{"formula": "Mo3Al5", "sg": "Fmm2", "case": "on the lattice of Ti3Al5", "xc": "HSEsol", "theoretical bandgap [eV]": 0.00}
{"formula": "BiCuSnSe₃ (bismuth copper tin selenide)", "sg": "P2₁/m", "xc": "HSE06", "theoretical bandgap [eV]": 1.07}
{"formula": "B3S3Br3", "sg": "P21/c", "xc": "HSE06", "theoretical bandgap [eV]": 4.41}
{"formula": "MnPS3", "sg": "C2/m", "case": "on the r2SCAN+rVV10 structure", "experimental value": "optical gap = 2.94 eV (with localised transitions between d levels at lower energies, at 5 K)", "xc": "G₀W₀@r²SCAN", "theoretical bandgap [eV]": 3.12}
{"formula": "intermetallic Sc₄CoAg₃", "sg": "P4/mmm", "xc": "r²SCAN", "theoretical bandgap [eV]": 0.00}
{"formula": "La₂NiIr₄Si₃ (lanthanum nickel iridium silicide)", "sg": "P4̄m2", "xc": "r²SCAN", "theoretical bandgap [eV]": 0.00}
{"formula": "CaAg₂O₄ (calcium silver oxide)", "sg": "I4₁/a", "xc": "HSE06", "theoretical bandgap [eV]": 2.48}
{"formula": "ilmenite-type zinc metastannate", "experimental value": "optical gap = 3.7 eV (at an unstated temperature, by optical absorption)", "xc": "optB88-vdW", "theoretical bandgap [eV]": 1.36}
{"formula": "Ag3Cu4", "sg": "R-3m", "xc": "r²SCAN+SOC", "theoretical bandgap [eV]": 0.00}
{"formula": "K₂ThI₄Br₂", "sg": "C2/m", "xc": "HSE06", "theoretical bandgap [eV]": 4.00}
{"formula": "SrCuInSe₃ (strontium copper indium selenide)", "sg": "P2₁/m", "case": "(001)-oriented surface, 17.0-Å-thick slab", "xc": "HSE06", "theoretical bandgap [eV]": 1.00}
{"formula": "Sr2CuO3", "sg": "Immm", "case": "+1.2% biaxial strain in the (001) plane", "experimental value": "unstrained Sr2CuO3 (Immm): optical gap = 1.5 eV (roughly, the absorption edge, at an unstated temperature)", "xc": "HSE06", "theoretical bandgap [eV]": 0.00}
{"formula": "Zr3Te4", "sg": "P63/m", "xc": "HSE06", "theoretical bandgap [eV]": 0.00}
{"formula": "Na₄BiNp₃S₈ (sodium bismuth neptunium sulfide)", "sg": "R3̄m", "xc": "HSE06", "theoretical bandgap [eV]": 1.65}
{"formula": "B1 silver bromide", "experimental value": "band gap = 2.6 eV (NaCl structure, 298 K)", "xc": "GW (G₀W₀@PBE)", "theoretical bandgap [eV]": 1.74}
{"formula": "intermetallic Fe₆IrGa", "sg": "R3̄m", "xc": "r²SCAN", "theoretical bandgap [eV]": 0.00}
{"formula": "KC₃O₅N₄H", "sg": "P1̄", "xc": "HSE06", "theoretical bandgap [eV]": 3.81}
{"formula": "Hf₃Si (hafnium silicide)", "case": "film with its surfaces parallel to the (111) planes, roughly 7 Å in thickness, outermost Hf sites occupied by Nb", "xc": "HSE06", "theoretical bandgap [eV]": 0.00}
{"formula": "TlVO(SO4)2", "sg": "P212121", "xc": "HSE06", "theoretical bandgap [eV]": 2.72}
{"formula": "ordered Ga₀.₄Al₀.₆As(010) slab", "sg": "Cm", "case": "6.0-Å-thick slab", "xc": "HSE03", "theoretical bandgap [eV]": 0.76}
{"formula": "Cu₂GaAlS₄ (copper gallium aluminum sulfide)", "sg": "I4̄", "xc": "DD-r²SCANH with spin-orbit coupling", "theoretical bandgap [eV]": 2.83}
{"formula": "KMnBr₅ (potassium manganese bromide)", "sg": "P1̄", "xc": "r²SCAN+U+rVV10", "theoretical bandgap [eV]": 0.53}
{"formula": "Y₄ZnSi₃ (yttrium zinc silicide)", "sg": "P4/mmm", "xc": "HSE06", "theoretical bandgap [eV]": 0.00}
{"formula": "Zr2Ru3In", "sg": "P4/mmm", "xc": "HISS+SOC", "theoretical bandgap [eV]": 0.00}
{"formula": "inverse spinel Ni₂FeS₄", "sg": "Imma", "xc": "r²SCAN", "theoretical bandgap [eV]": 0.00}
{"formula": "Ra₂Si (radium silicide)", "sg": "Pnma", "xc": "HSE06", "theoretical bandgap [eV]": 0.22}
{"formula": "Fe4CoMn3", "sg": "P4/mmm", "xc": "HSE06", "theoretical bandgap [eV]": 0.00}
{"formula": "K₂CaPbBr₆ (potassium calcium lead bromide)", "sg": "Fm3̄m", "xc": "PBEsol+D3(BJ)", "theoretical bandgap [eV]": 3.63}
{"formula": "sodium bismuth titanate", "sg": "R3", "case": "+2.4% (0001) biaxial strain, out-of-plane dimension fixed", "experimental value": "unstrained Bi0.5Na0.5TiO3 (rhombohedral perovskite, R3c): band gap = 3.3 eV", "xc": "LDA", "theoretical bandgap [eV]": 2.52}
{"formula": "Hf₃S₅Te", "sg": "P3m1", "xc": "HSE06+D3(BJ)", "theoretical bandgap [eV]": 0.00}
{"formula": "GeSi5C6", "sg": "Pmm2", "case": "on the lattice of SnSi5C6", "xc": "EV93", "theoretical bandgap [eV]": 1.58}
{"formula": "beryllium nitride", "case": "film with its surfaces parallel to the (101̄0) planes, ~7 Å thick", "xc": "HISS", "theoretical bandgap [eV]": 4.35}